Ba(BrO3)2 (C2/c) by PBE -> V/N 19.4 Å³/atom; vs experiment: volume = 17.99 Å³/atom (diffraction)
RbCsMg2F6 (P4/mmm) by PBEsol -> mass density 4.538 g/cm^3, avg. NN distance rNN 2.215 Å, a-axis length 4.115 Å, c 8.233 Å, average of the 12 shortest interatomic distances from the Cs site 2.943 Å
hexagonal lanthanum oxysulfide, +4.5% biaxial strain in the (0001) plane, other dimensions held by PBEsol -> conduction-band effective mass 0.98 m_e
Mg2Ni2Ga3Al (Cm) by r²SCAN -> r2SCAN square-wire resistivity ρ (w = 8 nm, T = 300 K) 20.2 micro-ohm cm
Pt2GeSi (P4mm) by MACE-MPA-0 (machine-learned potential) -> V/N 15.3 Å³/atom
Rh3H8 (I4/mmm) by isotropic Eliashberg theory in r2SCAN -> isotropic Eliashberg Tc (r2SCAN) 0.0 K
NaCa2Tl (Fm-3m) by r²SCAN -> mass density 4.21 g/cm^3, ΔE vs. competing phases 27 meV per atom, cohesive energy 2.14 eV/atom, electronic DOS g(EF) 0.38 per eV per atom
calcium hafnium sulfide (CaHfS3) (Pnma) by r²SCAN -> calculated Kane energy at the minimum direct band gap 0.54 eV